Computed values

Calculations on δ′-SrSiO3 with r2SCAN yield a K_0 of 86 GPa. Experimentally, SrSiO3 (Pm-3m) has a bulk modulus of 211 GPa (diamond-anvil cell P-V data).